[r2SCAN] monoclinic Y(CH3ON)2(HCO2)3 (space group C2, monoclinic): heat capacity at constant volume (50 K) = 72 J/(mol K), heat capacity at constant volume (100 K) = 168 J/(mol K), heat capacity at constant volume (200 K) = 250 J/(mol K), heat capacity at constant volume (298 K) = 300 J/(mol K), heat capacity at constant volume (600 K) = 418 J/(mol K), heat capacity at constant volume (1000 K) = 503 J/(mol K)
[r2SCAN] cubic ruthenium ditelluride (RuTe2) (space group Pa-3, cubic): heat capacity at constant volume (50 K) = 18.6 J/(mol K), heat capacity at constant volume (100 K) = 47.7 J/(mol K), heat capacity at constant volume (200 K) = 66.3 J/(mol K), heat capacity at constant volume (298 K) = 70.8 J/(mol K), heat capacity at constant volume (600 K) = 73.8 J/(mol K), heat capacity at constant volume (1000 K) = 74.4 J/(mol K) [observed: heat capacity 72.42 J/(mol K) (powder, 298.15 K, adiabatic calorimetry)]
[r2SCAN] tetragonal InGeNbO6 (space group P42nm, tetragonal): heat capacity at constant volume (50 K) = 18.9 J/(mol K), heat capacity at constant volume (100 K) = 59.4 J/(mol K), heat capacity at constant volume (200 K) = 127.8 J/(mol K), heat capacity at constant volume (298 K) = 165.6 J/(mol K), heat capacity at constant volume (600 K) = 206.1 J/(mol K), heat capacity at constant volume (1000 K) = 217.8 J/(mol K)
[r2SCAN] monoclinic Ba2Sb2O5 (space group P21/c, monoclinic): heat capacity at constant volume (50 K) = 62.1 J/(mol K), heat capacity at constant volume (100 K) = 117.0 J/(mol K), heat capacity at constant volume (200 K) = 169.2 J/(mol K), heat capacity at constant volume (298 K) = 192.6 J/(mol K), heat capacity at constant volume (600 K) = 215.1 J/(mol K), heat capacity at constant volume (1000 K) = 220.5 J/(mol K)
[r2SCAN+U] Sr2CoRhO6 (space group C2/m): heat capacity at constant volume (50 K) = 36 J/(mol K), heat capacity at constant volume (100 K) = 96 J/(mol K), heat capacity at constant volume (200 K) = 171 J/(mol K), heat capacity at constant volume (298 K) = 205 J/(mol K), heat capacity at constant volume (600 K) = 236 J/(mol K), heat capacity at constant volume (1000 K) = 244 J/(mol K)
[r2SCAN] CsLiSO3·2H2O (space group Cm): heat capacity at constant volume (50 K) = 53 J/(mol K), heat capacity at constant volume (100 K) = 92 J/(mol K), heat capacity at constant volume (200 K) = 140 J/(mol K), heat capacity at constant volume (298 K) = 175 J/(mol K), heat capacity at constant volume (600 K) = 228 J/(mol K), heat capacity at constant volume (1000 K) = 256 J/(mol K)
[r2SCAN] Hf(SO4)2 (space group Pnma): heat capacity at constant volume (50 K) = 30 J/(mol K), heat capacity at constant volume (100 K) = 74 J/(mol K), heat capacity at constant volume (200 K) = 134 J/(mol K), heat capacity at constant volume (298 K) = 172 J/(mol K), heat capacity at constant volume (600 K) = 231 J/(mol K), heat capacity at constant volume (1000 K) = 256 J/(mol K)
[r2SCAN] trigonal ordered AgGa0.5Al0.5O2 (space group P-3m1, trigonal): heat capacity at constant volume (50 K) = 13.2 J/(mol K), heat capacity at constant volume (100 K) = 31.2 J/(mol K), heat capacity at constant volume (200 K) = 59.6 J/(mol K), heat capacity at constant volume (298 K) = 76.0 J/(mol K), heat capacity at constant volume (600 K) = 92.4 J/(mol K), heat capacity at constant volume (1000 K) = 97.2 J/(mol K)
[r2SCAN] rhombohedral AgPS2 (space group R-3, rhombohedral): heat capacity at constant volume (50 K) = 32.0 J/(mol K), heat capacity at constant volume (100 K) = 56.4 J/(mol K), heat capacity at constant volume (200 K) = 80.0 J/(mol K), heat capacity at constant volume (298 K) = 89.2 J/(mol K), heat capacity at constant volume (600 K) = 96.8 J/(mol K), heat capacity at constant volume (1000 K) = 98.8 J/(mol K)
[r2SCAN] cubic aluminum chromium selenide (AlCr4Se8) (space group F-43m, cubic): heat capacity at constant volume (50 K) = 90 J/(mol K), heat capacity at constant volume (100 K) = 198 J/(mol K), heat capacity at constant volume (200 K) = 280 J/(mol K), heat capacity at constant volume (298 K) = 303 J/(mol K), heat capacity at constant volume (600 K) = 318 J/(mol K), heat capacity at constant volume (1000 K) = 322 J/(mol K)
[r2SCAN+rVV10] orthorhombic Sr3TaAs3O (space group Pnma, orthorhombic): heat capacity at constant volume (50 K) = 71.2 J/(mol K), heat capacity at constant volume (100 K) = 131.2 J/(mol K), heat capacity at constant volume (200 K) = 171.2 J/(mol K), heat capacity at constant volume (298 K) = 184.8 J/(mol K), heat capacity at constant volume (600 K) = 195.2 J/(mol K), heat capacity at constant volume (1000 K) = 197.6 J/(mol K)
[r2SCAN+rVV10] cubic ordered In0.25Ga0.75Sb (space group P-43m, cubic): heat capacity at constant volume (50 K) = 19.4 J/(mol K), heat capacity at constant volume (100 K) = 35.2 J/(mol K), heat capacity at constant volume (200 K) = 45.2 J/(mol K), heat capacity at constant volume (298 K) = 47.6 J/(mol K), heat capacity at constant volume (600 K) = 49.4 J/(mol K), heat capacity at constant volume (1000 K) = 49.6 J/(mol K)